We ran r²SCAN on Cu2ScAlS4 (I-4, #82) and found that its calculated bandgap energy is 1.81 eV.

We ran HSEsol on CuAlSnSe4 (P222, #16) and found that its calculated bandgap energy is 0.91 eV. In experiments on CuAlSnSe4 (tetragonal), the band gap is 1.9 eV.

We ran DD-RSH-CAM with spin-orbit coupling on NaTl3Cl4 (Pm-3m, #221) and found that its calculated bandgap energy is 3.41 eV.

When cubic K2SiF6 is calculated with HSE, the calculated bandgap energy is 10.14 eV. Measurements on it find an optical gap of 9.6 eV (powder, 7.3 K, exciton peak in synchrotron VUV luminescence excitation spectrum).

When B3SeS4 (P21/m, #11) is calculated with DD-r²SCANH with spin-orbit coupling, the calculated bandgap energy is 2.88 eV.

When LuAgSe2 (P-421m, #113) is calculated with HSE, the calculated bandgap energy is 1.89 eV.

When LiCuO (Cmme, #67) is calculated with HSE, the calculated bandgap energy is 2.47 eV.

When Mg2CdZnO4 (P4mm, #99) is calculated with HSE06@PBE, the calculated bandgap energy is 1.77 eV.

When Sr2CaF6 (P-3m1, #164) is calculated with HSE, the calculated bandgap energy is 9.31 eV.

When KClO3 (R3m) is calculated with an optimally tuned hybrid, the calculated bandgap energy is 9.99 eV. When KClO3 (P21/m) is measured, the band gap is 8.0 eV (reflection and photoemission yield spectra).

We ran HSE on Be2GeO4 (I-42d, #122) and found that its calculated bandgap energy is 5.97 eV.

We ran HSE06@PBE on GeSiC2 (P-4m2, #115) and found that its calculated bandgap energy is 2.34 eV.